Simulation summary

According to r2SCAN+rVV10 shifted to the HSE06 gap, C$_{10}$H$_{14}$N$_{2}$O$_{3}$ in P$\bar{1}$ has a computed onset above band gap of 0.02 eV, an onset of direct absorption at 10 per μm of 3.01 eV, a direct absorption at 589 nm of 0.00 per μm and an efficiency of an ideal solar cell 0.5 μm thick by direct absorption of 5.3 %.

At the PBEsol level, Zr6BSi2 in P-62m shows a lowest optical phonon at the zone centre (negative if imaginary) of 140.0 cm⁻¹, a resistivity from phonons at 300 K (in the basal plane) of 122.7 μΩ cm, a resistivity from phonons at 300 K (along c) of 41.75 μΩ cm, an electron-phonon coupling constant λ of 0.707 and an electrons' mean free path at 300 K of 2.640 nm.

According to r2SCAN+rVV10, C$_{8}$H$_{7}$Cl$_{2}$N$_{3}$S in P$\bar{1}$ has an elastic constant (C11) of 13.9 GPa, an elastic constant (C12) of 7.2 GPa, an elastic constant (C13) of 10.3 GPa, an elastic constant (C22) of 23.8 GPa, an elastic constant (C23) of 10.6 GPa and an elastic constant (C33) of 23.1 GPa.

At the r2SCAN+U and HSE06 level, Mg$_{6}$ZnVO$_{8}$ in P4/mmm shows an electronic permittivity of 3.41, an ionic permittivity of 7.47, a refractive index of 1.85, a birefringence of 0.013, a reflectance below the gap of 0.088 and an electronic polarisability of 16.1 Å³ per formula unit.

At the r²SCAN level, SrZn$_{3}$(CO$_{3}$)$_{4}$ in R32 shows a distance to the next valence band of 0.30 eV.

According to r²SCAN, ZrPdCu in I4mm has a permittivity at 633 nm (ε1) of 10 and a permittivity at 633 nm (ε2) of 20.

At the r²SCAN level, amorphous Sn64Zn25Ge11 oxide (remark: a learned potential made the glass) shows a static dielectric constant of 13.708.

At the r²SCAN level, Ba$_{2}$MoO$_{3}$F$_{4}$ in Cc shows a rms displacement at 298 K (O, a) of 0.115 Å, a rms displacement at 298 K (O, b) of 0.109 Å, a rms displacement at 298 K (O, c) of 0.111 Å, a rms displacement at 298 K (F, a) of 0.127 Å, a rms displacement at 298 K (F, b) of 0.116 Å and a rms displacement at 298 K (F, c) of 0.124 Å.

According to r2SCAN+rVV10, Na4La3YTe8 in R-3m has a volume of 33.4 Å³/atom.

At the r²SCAN level, the (01$\bar{1}$2) surface plane of Sc$_{4}$Rh$_{2}$Pd in R$\bar{3}$m (terminated by 2 Sc, with 2 Rh beneath and, on the other side, Pd-terminated, with 2 Sc beneath) shows a mean surface energy of 1.42 J/m² and a mean tensile surface stress averaged over directions of 2.5 N/m.

At the r²SCAN level, Zr5TiAu2 in P-4m2 shows a states at the Fermi level per eV per atom of its element (Zr 4d) of 0.92, a states at the Fermi level per eV per atom of its element (Ti 3d) of 1.14 and a states at the Fermi level per eV per atom of its element (Au 5d) of 0.11.

At the r2SCAN with HSE06 band edges level, the Ce$_{Zn}$ defect in ZnWN$_{2}$ in P6$_{3}$/mmc (remark: further charges may be stable) shows a unpaired electrons (charge +2) of 0.00 and a unpaired electrons (charge +1) of 1.

According to rev-vdW-DF2, Nb$_{2}$MoS$_{2}$Se$_{4}$ in P3m1 has a formation energy of -0.87 eV/atom.

According to r2SCAN+rVV10, YMg$_{2}$Bi$_{2}$ in P$\bar{3}$m1 has a mean Bader basin volume (Y) of 19.5 Å³, a mean Bader basin volume (Mg) of 7.9 Å³ and a mean Bader basin volume (Bi) of 53.8 Å³.

According to r²SCAN, SrCu(OH)$_{4}$·H$_{2}$O in P2/c has a rms displacement at 298 K (Sr, a) of 0.120 Å, a rms displacement at 298 K (Sr, b) of 0.098 Å, a rms displacement at 298 K (Sr, c) of 0.098 Å, a rms displacement at 298 K (Cu, a) of 0.104 Å, a rms displacement at 298 K (Cu, b) of 0.092 Å and a rms displacement at 298 K (Cu, c) of 0.112 Å.

At the r²SCAN level, BaZnOTe in P63mc shows a lowest optical phonon at the zone centre (negative if imaginary) of 39.12 cm⁻¹, a mean electronic relative permittivity of 5.498, a long-wavelength refractive index (mean over directions) of 2.345 and a birefringence (extraordinary less ordinary index) of -0.312.

At the r²SCAN level, the (101) surface plane of Ag$_{2}$HgGeS$_{4}$ in I$\bar{4}$2m (terminated by a half layer of Hg, with S beneath, from the bulk band edges) shows a surface ionization energy of 5.56 eV.

At the HSE06 level, MgInAlSe4 in I-4 (+0.5% biaxial strain in the (110) plane) shows a computed smallest direct gap of 2.841 eV.

At the r2SCAN with HSE06 band edges level, the Hf$_{i}$ defect in cubic hafnium pyrovanadate in Pa$\bar{3}$ (remark: further charges may be stable) shows a transition level above valence band (+4/+3) of 2.33 eV, a transition level below conduction band (+4/+3) of 1.81 eV, a transition level above valence band (+3/+2) of 2.71 eV, a transition level below conduction band (+3/+2) of 1.43 eV, a transition level above valence band (+2/+1) of 3.02 eV and a transition level below conduction band (+2/+1) of 1.13 eV.

According to r²SCAN, CaY2Rh9 in R-3m has a unscreened plasma energy of free electrons of 3.68 eV, a least unscreened plasma energy over polarisations of 3.00 eV, a lowest plasmon of 9.93 eV, a plasmonic quality −ε1/ε2 at 633 nm of 0.45, a sunlight absorbed by an opaque piece of 32 % and a daylight through a 10 nm film of 17 %.

According to r²SCAN, Sc$_{2}$MnAl$_{3}$ in P6$_{3}$/mmc has a field gradient Vzz (Sc) of 0.73 ×10²¹ V/m², a field gradient's asymmetry (Sc) of 0.00, a quadrupole coupling size (Sc) of 3.89 MHz, a highest NQR line (Sc) of 0.833 MHz, a field gradient Vzz (Mn) of 0.80 ×10²¹ V/m² and a field gradient's asymmetry (Mn) of 0.00.

At the MACE-MPA-0 (machine-learned potential) level, triclinic copper tungstate shows a volume of 11.9 Å³/atom. As measured, it has a volume of 11.02 Å³/atom (diffraction).

According to HSE06+SOC, the Zn$_{0.75}$Cd$_{0.25}$O/ZnO heterojunction, (0001) orientation, at the in-plane lattice constant of Cd$_{0.1875}$Zn$_{0.8125}$O (remark: this method failed a lab check: barrier for holes) has a hole barrier from the first layer into the second of 0.106 eV.

At the HSE06 level, macedonite (lead titanate) shows a lattice constant a of 3.812 Å, a lattice constant c of 4.647 Å, a density of 7.454 g/cm³, a mean distance to the nearest neighbour of 1.970 Å and a mean distance from Pb to its 8 nearest neighbours of 2.644 Å. Measurements on PbTiO3 (P4mm) find a = 3.902, c = 4.147 Å (tetragonal) and a density of 7.9 g/cm³ (single crystal).